Simulation summary

At the r2SCAN with HSE06 band edges level, the F vacancy (V_F) in orthorhombic Ag2Zr(SeO3)2F2 (No. 64) (site 8f at 0 0.15 0.39) shows a transition level ε(+1/-1) measured from the VBM of 2.48 eV and a transition level ε(+1/-1) measured down from the CBM of 1.27 eV.
According to DFT-r2SCAN, trigonal ordered In0.25Al0.75N (No. 156) (+2% uniaxial strain along [0001]) has a lowest optical-branch frequency at the BZ center (negative for an imaginary mode) of 98.61 cm⁻¹, an average κ_L at 300 K of 95.04 W/(m K), a phonon thermal conductivity κ_ph in the plane normal to c at 300 K of 120.2 W/(m K), a lattice thermal conductivity κ_L along c at 300 K of 44.67 W/(m K) and a mean phonon thermal conductivity κ_ph at 300 K, excluding phonon-isotope scattering of 95.59 W/(m K).
At the r2SCAN+U level, triclinic Fe3V2P6O24Te (No. 1) shows a formation enthalpy of -2.19 eV/atom.
According to r2SCAN+rVV10, cubic TaIrSn (No. 216) has a formation enthalpy of -0.61 eV/atom.
At the DFT-HSE06 level, N on S's site in NdEr3S6 (P21/m) (site 2e at 0.39 0.25 0.56) (remark: further charges may be stable; 4f levels left out) shows a transition level ε(0/-1) measured from the VBM of 0.06 eV and a transition level ε(0/-1) measured down from the CBM of 1.74 eV.
At the DFT-r2SCAN level, orthorhombic FrRb2PtO4 (No. 71) shows a critical temperature for antiferromagnetic order of 13 K, a mean-field estimate of the ordering temperature of 40 K and an asymptotic Curie temperature of -39 K.
According to DFT-PBEsol, Co2Cu3In5 (P3m1) (at 12 GPa) (remark: doubtful: the run may have ended in a false, metastable or unconverged electronic or spin state) has a density of states N(E) averaged over approximately E_F ± 0.2 eV of 0.578 states/eV per atom, a spin polarisation of the electronic states near the Fermi level of -13.18 % and a largest local spin magnetic moment μ_spin of 0.877 Bohr magnetons.
At the r2SCAN+U level, a disordered solid solution of NixMn1−xTiO3 (x = 0.75) (No. 148) shows a mean magnitude of m_s(Mn) inside atomic spheres of 4.10 Bohr magnetons and a mean magnitude of m_s(Ni) inside atomic spheres of 1.69 Bohr magnetons.
At the DFT-r2SCAN level, triclinic Mg2Ag2Au5 (No. 2) shows a ρλ along the worst axis of 14.6 ×10⁻¹⁶ Ω m².
According to v2-sregTM, the neutral O vacancy (V_O) (site 1 of 6) in triclinic BaLaMnNbO6 (No. 1) (30-atom cell) (remark: not the ground state; doubtful) has a total spin magnetic moment of the cell of 13 Bohr magnetons and a largest local spin magnetic moment μ_spin of 4.361 Bohr magnetons.
At the DFT-r2SCAN level, Sc2TiPt3 (Immm) shows an optical dielectric constant (real part, 633 nm) of 4.4 and an imaginary dielectric function ε_2(633 nm) of 19.
According to r2SCAN+rVV10, monoclinic TiF4 (titanium tetrafluoride) (No. 15) (at 300 K) has a frequency ω at which the normalized cumulative κ_L reaches 50% of 54 cm⁻¹ and a frequency ω at which the normalized cumulative κ_L reaches 90% of 348 cm⁻¹.
According to DFT-r2SCAN, cubic TaRu3 (No. 221) has a plasma frequency of 8.0 eV, an rms Fermi velocity √⟨v_F²⟩ of 0.61 ×10⁶ m/s, an electron–phonon coupling-weighted log-average phonon energy ħω_log of 16 meV, a λ-weighted rms phonon frequency √⟨ω²⟩ of 18 meV, a λ⟨ω²⟩ of 250 meV² and a phonon energy at which the cumulative electron-phonon coupling λ(ω) reaches half its total of 17 meV.
At the DFT-r2SCAN level, Ba3TeO6 (R-3) shows a hull distance of 82 meV per atom, a cohesive energy of 4.96 eV/atom, a volumetric mass density of 5.63 g/cm3 and a SOC-corrected formation energy of -2.408 eV/atom.
According to DFT-r2SCAN, the (001) face of monoclinic Ca2WO5 (No. 5) (21.5 Å film) has a surface electron affinity of 1.69 eV.
At the DFT-r2SCAN level, Mn4InAlC2 (P-6m2) (remark: metallic, and in good metals electrons carry most of the heat) shows a Pugh's ductility index (B/G) of 1.71, a longitudinal elastic wave velocity (v_l) of 6.24 km s⁻¹, a shear wave velocity of 3.58 km s⁻¹, an average sound velocity of 3.97 km s⁻¹, a Debye temperature of 515 K and a minimum lattice contribution to the thermal conductivity of 1.4 W/(m K).
According to r2SCAN+rVV10, monoclinic FrTaCl6 (No. 15) has a hull distance of 0.0 meV per atom, a volumetric mass density of 4.42 g/cm3 and a SOC-corrected formation energy of -1.907 eV/atom.
According to HSE06+SOC, holes in InS (I4/mmm) has a Seebeck coefficient at 300 K and a carrier concentration of 1e+18 cm⁻³ of 449 μV/K, a Seebeck coefficient at 300 K and a carrier concentration of 1e+19 cm⁻³ of 256 μV/K, a Seebeck coefficient at 300 K and a carrier concentration of 1e+20 cm⁻³ of 97 μV/K and a Seebeck coefficient at 300 K and a carrier concentration of 1e+21 cm⁻³ of 35 μV/K.
According to r2SCAN+U+rVV10, triclinic KAg2MoBr8 (No. 2) has a formation enthalpy of -0.73 eV/atom.
According to DFT-r2SCAN, orthorhombic VCoNi6 (No. 38) has an atomic volume of 10.8 A^3/atom.
At the DFT-r2SCAN level, Mn (I-43m) shows a Mn root mean square displacement (1D RMSD) at 298 K of 0.090 angstrom.
At the DFT-r2SCAN level, hexagonal Zr10Ga3Sb3 (No. 189) shows a ρλ along the worst axis of 35.0 ×10⁻¹⁶ Ω m².
According to DFT-r2SCAN, Mg2Cu2AgZn5 (P4/mbm) has a ρλ along the worst axis of 13.9 ×10⁻¹⁶ Ω m².
According to optB86b-vdW, scheelite-type lead tungstate has an atomic volume of 15.1 A^3/atom. Measurements on it find a volume of 14.99 Å³/atom (290 K, diffraction).
According to PBEsol+DMFT at 600 K with U = 12 eV and a fixed double counting, spinel trinickel tetrasulfide (u: 12.0, double counting: fixed, kelvin: 600) has a relative DMFT spectral weight of the magnetic ions at the poorer gap edge (taken as 0 for no gap or a gap set by a wide band) of 0.00 %.
At the r2SCAN+rVV10 level, tin-119 Mössbauer spectra of orthorhombic SrSn3Te4 (No. 65) shows a mean isomer shift δ with respect to CaSnO3 or SnO2 of 3.65 mm/s.
According to r2SCAN+rVV10, the (001) face of triclinic Re4PS8Br2 (No. 2) has a surface ionization potential of 6.06 eV.
At the DFT-PBEsol level, tetragonal SiS2 (I-42d) (+2.25% shear strain between [110] and [001]) shows a lowest optical-branch frequency at the BZ center (negative for an imaginary mode) of 114.4 cm⁻¹, a one-third of the trace of the high-frequency dielectric tensor of 5.513 and a static refractive index n(0) averaged over directions of 2.348.
At the r2SCAN+rVV10 level, Fr2SbCl5 (I4mm) shows a minimum Sb–Cl interatomic distance of 2.38 angstrom and a minimum Fr–Cl interatomic distance of 3.62 angstrom.
At the DFT-HSE06 level, tetragonal LaZn5P (No. 123) (on the lattice of LaPd5P) shows a calculated electronic band gap of 0.00 eV.
At the DFT-r2SCAN level, tetragonal NbRh4In3 (No. 139) shows a number of electrons in occupied 4d states per Nb atom of 3.9, a band center ε_4d − E_F of occupied Nb states of -3.50 eV, a number of electrons in occupied 4d states per Rh atom of 8.4, a band center ε_4d − E_F of occupied Rh states of -2.89 eV, a number of electrons in occupied 5s states per In atom of 1.0 and a band center ε_5s − E_F of occupied In states of -7.12 eV.
At the DFT-PBEsol level, AlNbO4 (P2) shows a formation enthalpy of -2.71 eV/atom.